Calculated properties

crystal	space group	case	method	remark	result	observed
Hg2TcF6	P-1	-	r2SCAN shifted to the HSE06 gap	-	n(0) 1.86; electronic part of the relative permittivity (εel) 3.45; index of refraction at 589 nm 1.92; optical anisotropy Δn in the long-wavelength limit 0.291; birefringence at 589 nm 0.362; Abbe number (νd) 17	-
CsCeHg2Br8	P-1	-	r2SCAN+rVV10	-	shortest Hg–Br bond length 2.54 Å; shortest Ce–Br bond length 2.88 Å; shortest Cs–Br bond length 3.63 Å	-
Ba5Ga5As	P-6m2, no. 187	-	r2SCAN	-	R(450 nm) 48 %; R(550 nm) 47 %; R(633 nm) 53 %; R(650 nm) 54 %	-
SnPt2Se6	P-31m, no. 162	two-dimensional structure, 1-layer slab	optB88-vdW	-	electron effective mass m* 0.71 m0	-
Ra4LuMn3O12	R-3m, no. 166	-	r2SCAN+U	-	mean Bader atomic volume of radium 24.9 Å³; mean Bader atomic volume of lutetium 11.3 Å³; mean Bader atomic volume of manganese 6.6 Å³; mean Bader atomic volume of oxygen 12.8 Å³	-
lead zirconate titanate 50/50 (Pb2ZrTiO6)	R3m, no. 160	-	r2SCAN	signs depend on the cell's orientation	electro-optic coefficient r33 15.9 pm/V; electro-optic coefficient r51 12.6 pm/V; electro-optic coefficient r22 -9.15 pm/V; electro-optic coefficient r13 5.54 pm/V	-
Ba2AuAl2	C2/c, no. 15	-	r2SCAN	-	lightness (L*) 76; CIELAB a* -1; b* value 2; CIELAB chroma C* 2	-
Ta3VN4	P-6m2, no. 187	neutral vanadium monovacancy (v_V), 32-atom supercell, referenced to the pure elements	r2SCAN+rVV10	doubtful: it includes the strain energy of another functional's geometry	defect formation enthalpy ΔHf 4.33 eV	-
Fm-3m MgO(100) on P63/mmc MgMoN2(0001), fit 3	-	-	r2SCAN+rVV10 with HSE06 band edges	-	ΔEv (film relative to the substrate) -4.67 eV; ΔEc (film relative to the substrate) 0.742 eV	-
NaBeP	P4/nmm, no. 129	-	rSCAN	-	computed smallest direct gap 1.952 eV	-
HfTi2TaN4	P-3m1	no spin	r2SCAN	-	density 10.31 g/cm^3; cohesion energy 7.08 eV per atom; D(EF) 0.254 per eV per atom	-
Ba2Ge5N8	Pmn21, no. 31	conduction electrons	HSE06 + spin-orbit coupling	-	(PF/τ)_max (900 K, abs(S) ≥ 100 μV/K) 11 ×10¹⁰ W/(m K² s)	-
ZnCo(TeO3)Br2	Pccn, no. 56	-	r2SCAN+U+rVV10	-	energy above the convex hull 0.0 meV per atom; density 4.77 g/cm^3; DFT+SOC formation energy -1.157 eV per atom	-
LaMoRuP2	I-4m2, no. 119	-	r2SCAN	-	mean Bader atomic volume of lanthanum 21.5 Å³; mean Bader atomic volume of molybdenum 15.5 Å³; mean Bader atomic volume of ruthenium 17.2 Å³; mean Bader atomic volume of phosphorus 18.4 Å³	-
Fe2CoGe	P4/mmm, no. 123	-	r2SCAN + spin-orbit coupling	-	μ₀M_spin 1.74 T	Fe2CoGe (F-43m): saturation moment per atom 1.25 μB (polycrystal, 5 K, SQUID magnetometry at 5 T)
InTl2	I4/mmm, no. 139	-	RPA@r2SCAN	doubtful: it includes the strain energy of another functional's geometry	formation enthalpy 0.02 eV per atom	-